D022 niobium trialuminide [#139] by r2SCAN meta-GGA => bulk modulus 136 GPa
KLiS [#129] by r²SCAN+rVV10 => bulk modulus 32 GPa
GaAl$_3$N$_4$ [#215] by DFT (PBEsol) => bulk modulus 199 GPa
hexagonal lanthanum(III) oxide [#164] by DFT (PBEsol) => bulk modulus 124 GPa; vs experimental value: bulk modulus = 113 GPa (A-type hexagonal)
Al$_3$P$_2$Sb [#156] by PET-OMAD-S (machine-learned potential) => bulk modulus 69 GPa
RbNaBr2 [P4/mmm] by DFT (PBEsol) => bulk modulus 17 GPa
AgAl$_6$ [#148] by r2SCAN meta-GGA => bulk modulus 94 GPa
rhodium monotelluride (RhTe) [#194] by PET-OMAD-S (machine-learned potential) => bulk modulus 135 GPa
calcium metavanadate (CaV$_2$O$_6$) [#12], no spin by r2SCAN meta-GGA => bulk modulus 62 GPa; vs experimental value: CaV2O6 (C2/m): bulk modulus = 49.1 GPa (powder, high-pressure synchrotron X-ray diffraction)
metallic lithium (Li) [#225] by rVV10 => bulk modulus 15 GPa; vs experimental value: Li (bcc, Im-3m): bulk modulus = 11.6 GPa (298 K)
LaEuIr$_4$ [#216] by r2SCAN meta-GGA => bulk modulus 184 GPa
Pd$_3$Pt$_3$Cu$_2$Zn$_4$ [#123] by r2SCAN meta-GGA => bulk modulus 182 GPa
rock-salt yttrium monosulfide by r2SCAN meta-GGA => bulk modulus 100 GPa; vs experimental value: bulk modulus = 96.95 GPa
palladium ditelluride (PdTe$_2$) [#164], at 1 GPa by DFT (PBEsol) => bulk modulus 76 GPa; vs experimental value: PdTe2 (trigonal layered CdI2-type, P-3m1): bulk modulus = 62.9 GPa (powder, 300 K, high-pressure XRD)
AlBNP [#156], +0.5% uniaxial strain along [11-20] by DFT (PBEsol) => bulk modulus 169 GPa
SiGe [#187], -3.6% biaxial strain in the (10-10) plane by DFT (PBEsol) => bulk modulus 101 GPa
LiRhGa2 [Fm-3m] by PET-OMAD-S (machine-learned potential) => bulk modulus 115 GPa
TlY2N [P63/mmc, hexagonal] by r2SCAN meta-GGA => bulk modulus 91 GPa
MgZnSe$_2$ [#160] by DFT (PBEsol) => bulk modulus 55 GPa
K$_2$SnGeSb$_2$ [#156], 1 + 1 superlattice by DFT (PBEsol) => bulk modulus 25 GPa
Ti$_3$B$_2$ [#127] by r2SCAN meta-GGA => bulk modulus 179 GPa
W3CrB2 [Fmm2], no spin by r2SCAN meta-GGA => bulk modulus 335 GPa
MgWN2 [P63/mmc] by r2SCAN meta-GGA => bulk modulus 279 GPa
rhombohedral potassium niobium oxide [#160] by DFT (PBEsol) => bulk modulus 135 GPa; vs experimental value: KNbO3 (orthorhombic, Amm2): bulk modulus = 143 GPa (300 K, isothermal, Murnaghan fit to 12 GPa, high-pressure X-ray diffraction)